First-principles data

formula	space group	case	theory	remark	result	measured
Zn2SiO4	I-42d	holes	r2SCAN + SOC	The holes are so heavy that they may hop rather than move in bands, which the calculation assumes	thermoelectric power at 900 K and a carrier density of 1e+18 cm⁻³ 884 μV K⁻¹; thermoelectric power at 900 K and a carrier density of 1e+19 cm⁻³ 686 μV K⁻¹; thermoelectric power at 900 K and a carrier density of 1e+20 cm⁻³ 488 μV K⁻¹; thermoelectric power at 900 K and a carrier density of 1e+21 cm⁻³ 289 μV K⁻¹	-
Ge/Ge0.15625Si0.84375 heterojunction on a (110) Si substrate	-	-	HSE06 + SOC	-	barrier height for electrons going from Ge to Ge0.15625Si0.84375 -0.102 eV; barrier height for holes going from Ge to Ge0.15625Si0.84375 0.923 eV; calculated E_g(Ge) 0.173 eV; calculated E_g(Ge0.15625Si0.84375) 0.993 eV	-
ZnNa2Si3O8	P21	-	r2SCAN	without LO-TO splitting	highest optical phonon frequency at Γ 1093 cm^-1	-
Nb2PbO6	C2/m	+3% biaxial strain in the (001) plane	PBEsol	-	atomic volume 15.2 Å3/atom	unstrained Nb2PbO6 (R3m): volume 13.62 Å³/atom (diffraction)